Computed values

## cobalt(II) metasilicate orthopyroxene (CoSiO3)
r2SCAN+U results
entropy of lattice vibrations at 50 K: 3.5 J/(mol K)
entropy of lattice vibrations at 100 K: 16.5 J/(mol K)
entropy of lattice vibrations at 200 K: 48.5 J/(mol K)
entropy of lattice vibrations at 298 K: 78.0 J/(mol K)
entropy of lattice vibrations at 600 K: 146.5 J/(mol K)
entropy of lattice vibrations at 1000 K: 205.5 J/(mol K)

## tetragonal CoRhIr6 (P4/mmm, No. 123)
DFT (r2SCAN) results
distance to the convex hull: 27 meV per atom
atomisation energy per atom: 6.60 eV atom⁻¹
electronic DOS g(E_F): 0.78 per eV per atom
band-structure Sommerfeld coefficient γ_band: 14.72 mJ/(mol K²)
density ρ: 19.77 g/cm^3
spin-orbit-corrected formation energy per atom: 0.002 eV atom⁻¹

## monoclinic Ca2Ag3Al2 (C2/m, No. 12)
DFT (r2SCAN) results
distance to the convex hull: 64 meV per atom
atomisation energy per atom: 3.10 eV atom⁻¹
electronic DOS g(E_F): 0.43 per eV per atom
band-structure Sommerfeld coefficient γ_band: 7.14 mJ/(mol K²)
density ρ: 4.93 g/cm^3

## LaNiSi (P63/mmc)
DFT (r2SCAN) results
distance to the convex hull: 33 meV per atom
atomisation energy per atom: 5.14 eV atom⁻¹
electronic DOS g(E_F): 0.89 per eV per atom
band-structure Sommerfeld coefficient γ_band: 6.33 mJ/(mol K²)
density ρ: 6.07 g/cm^3
observed: LaNiSi (I41md): Sommerfeld coefficient = 8.88 mJ/(mol K²) (from the normal-state heat capacity, on a polycrystal)

## monoclinic Sc2Ti4Sn3C3 (C2/c, No. 15)
DFT (r2SCAN) results
distance to the convex hull: 39 meV per atom
atomisation energy per atom: 5.75 eV atom⁻¹
electronic DOS g(E_F): 0.35 per eV per atom
band-structure Sommerfeld coefficient γ_band: 9.8 mJ/(mol K²)
density ρ: 5.87 g/cm^3
spin-orbit-corrected formation energy per atom: -0.803 eV atom⁻¹

## hexagonal CoNb3S6 (P6322, No. 182)
PBEsol+DMFT at 600 K with a fixed double counting results
relative DMFT spectral weight of the magnetic ions at the poorer gap edge (taken as 0 for no gap or a gap set by a wide band): 0.00 %
electronic heat capacity coefficient by DMFT: 53.1 mJ/(mol K²)

## BaRhGa2 (Pmmn)
DFT (r2SCAN) results
distance to the convex hull: 76 meV per atom
atomisation energy per atom: 3.90 eV atom⁻¹
electronic DOS g(E_F): 0.63 per eV per atom
band-structure Sommerfeld coefficient γ_band: 5.92 mJ/(mol K²)
density ρ: 6.66 g/cm^3

## CuAu-ordered InGaP2 (P-4m2, No. 115)
DFT (r2SCAN) results
entropy of lattice vibrations at 50 K: 12.8 J/(mol K)
entropy of lattice vibrations at 100 K: 37.2 J/(mol K)
entropy of lattice vibrations at 200 K: 81.6 J/(mol K)
entropy of lattice vibrations at 298 K: 115.2 J/(mol K)
entropy of lattice vibrations at 600 K: 180.4 J/(mol K)
entropy of lattice vibrations at 1000 K: 230.4 J/(mol K)

## orthorhombic BaLa2NbN4 (Cmcm, No. 63)
DFT (r2SCAN) results
distance to the convex hull: 90 meV per atom
atomisation energy per atom: 5.76 eV atom⁻¹
electronic DOS g(E_F): 0.37 per eV per atom
band-structure Sommerfeld coefficient γ_band: 7.04 mJ/(mol K²)
density ρ: 6.24 g/cm^3

## tetragonal Sc2CuGa (P4/mmm, No. 123)
DFT (r2SCAN) results
distance to the convex hull: 19 meV per atom
atomisation energy per atom: 4.18 eV atom⁻¹
electronic DOS g(E_F): 0.58 per eV per atom
band-structure Sommerfeld coefficient γ_band: 5.52 mJ/(mol K²)
density ρ: 5.19 g/cm^3

## monoclinic Pt3Bi2Te2 (C2/m, No. 12)
DFT (r2SCAN) results
distance to the convex hull: 61 meV per atom
atomisation energy per atom: 4.02 eV atom⁻¹
electronic DOS g(E_F): 0.51 per eV per atom
band-structure Sommerfeld coefficient γ_band: 8.40 mJ/(mol K²)
density ρ: 12.29 g/cm^3
spin-orbit-corrected formation energy per atom: -0.214 eV atom⁻¹

## tetragonal Cs2Cu2TiSe4 (P42/mcm, No. 132)
r2SCAN+rVV10 results
Cv (T = 50 K): 99.9 J/(mol K)
Cv (T = 100 K): 163.8 J/(mol K)
Cv (T = 200 K): 202.5 J/(mol K)
Cv (T = 298 K): 214.2 J/(mol K)
Cv (T = 600 K): 221.4 J/(mol K)
Cv (T = 1000 K): 223.2 J/(mol K)

## rhombohedral Mn4Rh8Ga3Ge (R-3m, No. 166)
DFT (r2SCAN) results
distance to the convex hull: 0.0 meV per atom
atomisation energy per atom: 4.98 eV atom⁻¹
electronic DOS g(E_F): 0.24 per eV per atom
band-structure Sommerfeld coefficient γ_band: 9.1 mJ/(mol K²)
density ρ: 10.07 g/cm^3

## Ti3TaIn2 (P-3m1)
PBEsol+DMFT results
electronic specific heat coefficient: 11.502 mJ/(mol K²)

## monoclinic Pd8Te2Se (C2/m, No. 12)
DFT (r2SCAN) results
distance to the convex hull: 48 meV per atom
atomisation energy per atom: 3.86 eV atom⁻¹
electronic DOS g(E_F): 0.44 per eV per atom
band-structure Sommerfeld coefficient γ_band: 11.6 mJ/(mol K²)
density ρ: 10.49 g/cm^3
spin-orbit-corrected formation energy per atom: -0.221 eV atom⁻¹

## hexagonal ScF3 (scandium(III) fluoride) (P6322, No. 182)
r2SCAN, harmonic results
upper edge divided by lower edge of the lowest-frequency gap in the r2SCAN phonon spectrum (set to 1 without a gap): 1.14
r2SCAN ZPE: 53.9 meV per atom
harmonic vibrational entropy at 298 K from r2SCAN: 92.0 J/(mol K)
observed: ScF3 (Pm-3m): standard entropy = 92 J/(mol K) (298 K)

## Ge3AsTe4 (Imm2)
r2SCAN+rVV10 results
distance to the convex hull: 84 meV per atom
atomisation energy per atom: 3.13 eV atom⁻¹
electronic DOS g(E_F): 0.32 per eV per atom
band-structure Sommerfeld coefficient γ_band: 6.00 mJ/(mol K²)
density ρ: 6.40 g/cm^3
spin-orbit-corrected formation energy per atom: 0.036 eV atom⁻¹

## amorphous Si65H35 (1.953 g/cm3)
r2SCAN+rVV10 results
remark: a learned potential made the glass; the alloy has partly unmixed
lattice vibrational entropy at 300 K: 1.91 k_B per atom
zero-point energy (ZPE): 111 meV per atom

## cubic Sc3Rh4Ga8 (Fm-3m, No. 225)
DFT (r2SCAN) results
distance to the convex hull: 36 meV per atom
atomisation energy per atom: 4.53 eV atom⁻¹
electronic DOS g(E_F): 0.37 per eV per atom
band-structure Sommerfeld coefficient γ_band: 13.1 mJ/(mol K²)
density ρ: 7.80 g/cm^3

## trigonal CuBe2AlO4 (P-3m1, No. 164)
r2SCAN, quasi-harmonic to first order, at constant pressure, with the electrons' part, if any results
heat capacity at constant pressure at 300 K (r2SCAN): 123.2 J/(mol K)

## Co-substituted CuAl (4 of 10 Cu sites)
DFT (r2SCAN) results
remark: it fails the test of stability
relative volume change upon formation from the pure elements: -3.33 %
formation energy: -0.295 eV/atom
reaction energy for formation from competing phases: 0.064 eV/atom

## tetragonal Nb8Rh (I4/mmm, No. 139), (110) face, 6.8 Å film
PBEsol+DMFT results
electronic specific heat coefficient: 29.349 mJ/(mol K²)

## NaCl-type rubidium iodide (RbI)
r2SCAN+rVV10 results
entropy of lattice vibrations at 50 K: 32.0 J/(mol K)
entropy of lattice vibrations at 100 K: 61.8 J/(mol K)
entropy of lattice vibrations at 200 K: 95.0 J/(mol K)
entropy of lattice vibrations at 298 K: 114.8 J/(mol K)
entropy of lattice vibrations at 600 K: 149.4 J/(mol K)
entropy of lattice vibrations at 1000 K: 175.0 J/(mol K)
observed: standard entropy = 118 J/(mol K) (cubic, 298 K)

## tetragonal HfZrPd2Ag2In2 (P-4m2, No. 115)
DFT (r2SCAN) results
distance to the convex hull: 45 meV per atom
atomisation energy per atom: 4.29 eV atom⁻¹
electronic DOS g(E_F): 0.36 per eV per atom
band-structure Sommerfeld coefficient γ_band: 6.88 mJ/(mol K²)
density ρ: 10.51 g/cm^3
spin-orbit-corrected formation energy per atom: -0.444 eV atom⁻¹